Calculated properties

AgHgSBr [#26] by r2SCAN+rVV10 → volume 26 Å³ per atom; vs experimental value: AgHgSBr (Pmma): volume = 26.49 Å³/atom (diffraction)
NiGeTe [P21/c] by r²SCAN → volume 19 Å³ per atom
Na₂MgGeS₄ [#121] by r²SCAN → volume 21 Å³ per atom
HfZr₂NbN₄ [#187] by PET-OMAD-S (machine-learned potential) → volume 11 Å³ per atom
Li₂VBeH₆ [#4] by r²SCAN → volume 8 Å³ per atom
K₂SrCdSb₂ [#26] by r2SCAN+rVV10 → volume 33 Å³ per atom
Li2Sr2BN3 [R-3m] by PBE → volume 15 Å³ per atom
LiCaC₂N [#12] by r²SCAN → volume 14 Å³ per atom
CaGaSiN₃ [#9] by HSE06 → volume 12 Å³ per atom
cubic Laves phase ZrMn₂, no spin by PBE → volume 14 Å³ per atom
3R-CuAlO₂, -2% biaxial strain in the (0001) plane by rigid-ion Morse (force field) → volume 9 Å³ per atom; vs experimental value: unstrained CuAlO2 (R-3m): volume = 10.04 Å³/atom (diffraction)
beta-LiAg [#221] by rSCAN → volume 16 Å³ per atom; vs experimental value: volume = 15.90 Å³/atom (diffraction)
CrFeNi₂ [#139] by r²SCAN → volume 11 Å³ per atom
TeSeO6 [R-3] by r²SCAN → volume 10 Å³ per atom
Na₂ZnO₂ [#14] by r²SCAN → volume 13 Å³ per atom
B2 MgAu by r²SCAN → volume 17 Å³ per atom; vs experimental value: volume = 17.31 Å³/atom (diffraction)
NaBa₃Cl₇ [#173] by r2SCAN+rVV10 → volume 30 Å³ per atom
Li₃Pd₂Bi₂ [#160] by PBEsol → volume 18 Å³ per atom
Rh₂Ge₃Te₃ [#148] by r2SCAN+rVV10 → volume 23 Å³ per atom
Sc₂TcIn [#123] by r²SCAN → volume 20 Å³ per atom
Mo₂RhPt [#99] by r²SCAN → volume 15 Å³ per atom
KAgBi₂O₄ [#12] by HSE06 → volume 21 Å³ per atom
Hf2MoC2N [I4mm] by PBEsol → volume 11 Å³ per atom
Zr₄PSBr₄ [#164] by vdW-DF3-opt2 → volume 23 Å³ per atom
Hf₃Ti₅N₈ [#47] by PET-OMAD-S (machine-learned potential) → volume 10 Å³ per atom
RuVN₂ [#187] by PBE → volume 9 Å³ per atom
rhombohedral GeSe by PW91 → volume 23 Å³ per atom; vs experimental value: GeSe (Pnma): volume = 22.91 Å³/atom (diffraction)
zinc blende ZnO by PET-OMat-S+D3(BJ) (machine-learned potential) → volume 12 Å³ per atom; vs experimental value: ZnO (P63mc): volume = 11.90 Å³/atom (293 K, diffraction)
GeAs₂O₄F₂ [#2] by PBE → volume 19 Å³ per atom
MgAlSiN₃ [#9] by r²SCAN → volume 11 Å³ per atom
LiMn2Ir4Ga [R-3m] by r²SCAN → volume 13 Å³ per atom
CsTa₂O₅(OH) [#9] by r²SCAN → volume 15 Å³ per atom